{"formula": "Zr₃Ca₄O₁₀", "sg": "I4/mmm, #139", "case": "pressurized to 4 GPa", "xc": "HSE06", "computed Eg^dir [eV]": 5.177}
{"formula": "cubic FeNaCs₂Cl₆", "xc": "PBE+D3", "remark": "the highest polar mode's", "zone-centre transverse optical phonon frequency [cm^-1]": 235}
{"formula": "C10H12N2O4Zn", "sg": "P2/c", "xc": "r2SCAN+rVV10 shifted to the HSE06 gap", "n∞": 1.74, "optical permittivity ε_opt": 3.03, "n at 589 nm": 1.78, "birefringence in the long-wavelength limit": 0.281, "double refraction for 589 nm light": 0.316, "Vd": 27}
{"formula": "hcp In", "experimental value": "In (I4/mmm): volume = 26.14 Å³/atom (diffraction)", "xc": "r2SCAN+rVV10", "average volume per atom [Å³/atom]": 25.8}
{"formula": "NiAs-type VP", "sg": "P63/mmc", "xc": "r2SCAN", "magnetic moment per atom [μB/atom]": 0.00}
{"formula": "α-CF₄", "case": "pressurized to 1 GPa", "xc": "HSE06+BSE", "Eb^exc of the direct-exciton ground state [eV]": 3.380, "energy of the lowest optically active exciton [eV]": 9.764, "index of refraction at 589 nm (excitons included)": 1.364}
{"formula": "LaCuO3", "sg": "R-3c", "case": "neutral La vacancy, La-rich", "xc": "r2SCAN", "formation energy of the unrelaxed defect [eV]": 14.21}
{"formula": "perovskite LaLuO₃ (100) on a rhombohedral NaErS₂ (101̄4) substrate", "xc": "r2SCAN+rVV10", "W_sep [J/m^2]": 1.06, "shortest nearest-neighbor distance across the interface [angstrom]": 2.14, "dipole potential step across the interface [eV]": -0.393}
{"formula": "AgAl(S₀.₂₅Se₀.₇₅)₂", "sg": "I4̄2d, #122", "case": "statistically disordered mixed crystal", "xc": "r2SCAN", "ΔE_mix [meV/atom]": 3.9, "enthalpic interaction parameter [eV per shared site]": 0.042, "volumetric mass density [g/cm³]": 4.72, "excess volume relative to Vegard's law [%]": -0.1}
{"formula": "Ni₂₀Mg₃P₆", "sg": "Fm3̄m, #225", "xc": "r2SCAN", "electronic DOS at the Fermi energy [per eV per atom]": 0.17}
{"formula": "Sn₂CaTe₃", "sg": "P3̄m1, #164", "xc": "WC", "computed Eg^dir [eV]": 0.541}
{"formula": "Ta₁₅Sr₂O₃₂", "sg": "R3̄, #148", "case": "element: Sr", "xc": "a learned potential, harmonic, on a structure that the potential relaxed and DFT didn't", "minimum optical mode frequency at Γ from a machine-learning force field (MLFF, imaginary modes negative) [cm^-1]": 15, "highest Γ-point phonon frequency without LO-TO splitting (machine-learning potential) [cm^-1]": 934, "phonon ω_min over cell-doubling q (ML potential, < 0 if imaginary) [cm^-1]": -32, "largest imaginary phonon frequency from a machine-learning potential (given as negative, 0 if none) [cm^-1]": -32, "highest phonon wavenumber calculated with a machine-learning force field [cm^-1]": 936}
{"formula": "zinc-blende AlAs", "sg": "F-43m", "case": "Be on Al's site next to interstitial H", "xc": "r2SCAN", "remark": "Be_Al–H_i(-2) is lower with its parts further apart", "metastable trap level Et − Ev (−/2−) [eV]": 0.81}
{"formula": "Cu₂KRb₃P₂", "sg": "Pm, #6", "xc": "HSE06", "remark": "doubtful", "mh* (harmonic average over directions) [m_e]": 1.992}
{"formula": "Zn₂SrAs₂", "sg": "P3̄m1, #164", "xc": "r2SCAN+rVV10", "average volume per atom [Å³/atom]": 22.1}
{"formula": "Mg₄P₆ON₁₂ (2 1 1)", "sg": "I4̄3m, #217", "case": "terminated by half a layer of N, with N beneath, from the bulk band edges", "xc": "HSE06", "conduction band minimum below the vacuum level [eV]": 1.86}
{"formula": "Hg₂Ni₂Mg₃", "sg": "Cmmm, #65", "xc": "r2SCAN+rVV10", "rigidity modulus [GPa]": 22, "Young's modulus E [GPa]": 58}
{"formula": "SnNiScLi", "sg": "F4̄3m, #216", "xc": "r2SCAN", "per-atom electron population of the occupied Sc(3d) states": 2.1, "scandium 3d band centre (filled states only, valence band top at zero) [eV]": -1.87, "per-atom electron population of the occupied Ni(3d) states": 8.9, "nickel 3d band centre (filled states only, valence band top at zero) [eV]": -1.89, "per-atom electron population of the occupied Sn(5s) states": 1.4, "tin 5s band centre (filled states only, valence band top at zero) [eV]": -8.17}
{"formula": "Ga₄CuPd₃La₂", "sg": "P4̄m2, #115", "xc": "r2SCAN", "unit cell dimension a [angstrom]": 4.406, "c [angstrom]": 9.979, "volumetric mass density [g/cm³]": 8.053, "mean nearest-neighbor separation [angstrom]": 2.673, "minimum first-shell distance around Cu [angstrom]": 2.514, "first-shell Cu bond distance (max.) [angstrom]": 2.514}
{"formula": "BaAlBO₃F₂", "sg": "P6̄2c, #190", "case": "Al vacancy (V_Al)", "xc": "r2SCAN with HSE06 band edges", "trap level Et − Ev (2+/+) [eV]": 0.96, "trap depth Ec − Et (2+/+) [eV]": 7.35}
{"formula": "IrLi", "sg": "P6̄m2, #187", "xc": "r2SCAN", "L*": 75, "a* coordinate in CIELAB color space": -3, "CIE 1976 b* coordinate": -10, "chroma C*": 10}
{"formula": "Al₃Cu₂IrY₃ (101̄0)", "sg": "P6̄2m, #189", "case": "Y-terminated, with Cu beneath", "xc": "r2SCAN", "work function Φ [eV]": 2.96}
{"formula": "CdTeO₄", "sg": "P2/c, #13", "xc": "r2SCAN", "formation energy per atom [eV per atom]": -1.18}
{"formula": "In₄S₃", "sg": "Pnnm, #58", "case": "temperature: 600, carriers: holes, doping: 19", "xc": "phonons at Γ and the response to a field (r2SCAN+rVV10)", "total (electronic + ionic) dielectric constant passed to AMSET": 24.9, "effective POP energy [meV]": 21}